{"formula": "CoMn5S8", "sg": "F-43m", "xc": "HSE06", "theoretical energy gap [eV]": 0.00}
{"formula": "Al2B2P3As", "sg": "P3m1", "case": "strained +4.5% in shear between [0001] and [11-20]", "xc": "LDA", "theoretical energy gap [eV]": 0.00}
{"formula": "C9H15NOS", "sg": "P-1", "xc": "HSE06", "theoretical energy gap [eV]": 4.56}
{"formula": "Ca6Tl2O", "sg": "Fm-3m", "xc": "HISS", "theoretical energy gap [eV]": 0.00}
{"formula": "KAu3GeS4", "sg": "P212121", "xc": "r2SCAN", "theoretical energy gap [eV]": 2.23}
{"formula": "C15H16N2O5S", "sg": "P-1", "xc": "HSE06", "theoretical energy gap [eV]": 4.33}
{"formula": "C2N2S3", "sg": "Pnma", "case": "under 4 GPa", "xc": "evGW0@r²SCAN", "theoretical energy gap [eV]": 4.62}
{"formula": "Ti(NO3)4", "sg": "P21/c", "xc": "HSE06", "theoretical energy gap [eV]": 4.69}
{"formula": "Y2TeS2", "sg": "P-3m1", "xc": "HSE06", "theoretical energy gap [eV]": 2.43}
{"formula": "NiCr2O4", "sg": "Fd-3m", "experimental value": "optical gap = 1.8 eV (spinel, ceramic, 298 K, UV-Vis absorption)", "xc": "HSE06+D3", "remark": "D3 may have made this false", "theoretical energy gap [eV]": 3.51}
{"formula": "Hf3CN2", "sg": "Immm", "xc": "SCAN", "theoretical energy gap [eV]": 0.00}
{"formula": "LiRuS3", "sg": "R-3", "xc": "PBEsol", "theoretical energy gap [eV]": 0.00}
{"formula": "CuNi(CN)4", "sg": "Cmcm", "experimental value": "band gap = 2.7 eV (powder, diffuse reflectance edge)", "xc": "HSE06", "theoretical energy gap [eV]": 3.83}
{"formula": "hexagonal LaBr3", "sg": "P63/m", "case": "on the r2SCAN+rVV10 structure", "experimental value": "optical gap = 5.4 eV (10 K, synchrotron luminescence excitation spectra)", "xc": "r²SCAN0", "theoretical energy gap [eV]": 5.66}
{"formula": "CsCa2BiO5", "sg": "Immm", "xc": "AM05", "theoretical energy gap [eV]": 1.43}
{"formula": "In2F3", "sg": "C2/m", "xc": "HSE06", "theoretical energy gap [eV]": 1.72}
{"formula": "C11H14AuCl4NOS", "sg": "P-1", "xc": "r²SCAN+rVV10", "theoretical energy gap [eV]": 1.86}
{"formula": "Mo6PtNi2", "sg": "P-3m1", "xc": "HSE06", "theoretical energy gap [eV]": 0.00}
{"formula": "CaO", "sg": "P63/mmc", "experimental value": "CaO (Fm-3m): band gap = 7.0 eV", "xc": "mTASK", "theoretical energy gap [eV]": 6.32}
{"formula": "Mg2TiO4", "sg": "I4/mmm", "xc": "HSE03", "theoretical energy gap [eV]": 2.90}
{"formula": "chalcopyrite MgGeAs2", "xc": "an optimally tuned hybrid with spin-orbit coupling", "theoretical energy gap [eV]": 1.55}
{"formula": "Cu2GeSeS2", "sg": "Imm2", "xc": "r2SCAN", "theoretical energy gap [eV]": 0.00}
{"formula": "TlTaBr3Cl3", "sg": "R3m", "xc": "an optimally tuned hybrid with spin-orbit coupling", "theoretical energy gap [eV]": 3.91}
{"formula": "SnSi3", "sg": "Pmmn", "case": "ε_[010] = -1.5%, uniaxial", "xc": "CAM-B3LYP", "theoretical energy gap [eV]": 3.44}
{"formula": "PbB2Se4", "sg": "I422", "xc": "HSE06", "theoretical energy gap [eV]": 2.49}
{"formula": "(010)-oriented Cs2NiPo2 surface", "sg": "Immm", "case": "4.2 Å thick film", "xc": "HSE12", "remark": "doubtful: the gap is so narrow that the bands may be crossed or inverted", "theoretical energy gap [eV]": 0.14}
{"formula": "PdIn6Bi2", "sg": "P-62m", "xc": "HSE06", "theoretical energy gap [eV]": 0.00}
{"formula": "Ta3WB4", "sg": "Amm2", "xc": "r2SCAN", "theoretical energy gap [eV]": 0.00}
{"formula": "In2GaP3", "sg": "C2/m", "xc": "HSE06", "theoretical energy gap [eV]": 0.00}
{"formula": "SrTcO3", "sg": "C2/m", "case": "(110) surface, 10.4 Å film", "xc": "LDA", "theoretical energy gap [eV]": 0.52}
{"formula": "Ti47MnIn16", "sg": "Cm", "xc": "r2SCAN", "theoretical energy gap [eV]": 0.00}
{"formula": "Ag3Sc(PO4)2", "sg": "C2/m", "xc": "DD-r²SCANH with spin-orbit coupling", "theoretical energy gap [eV]": 4.52}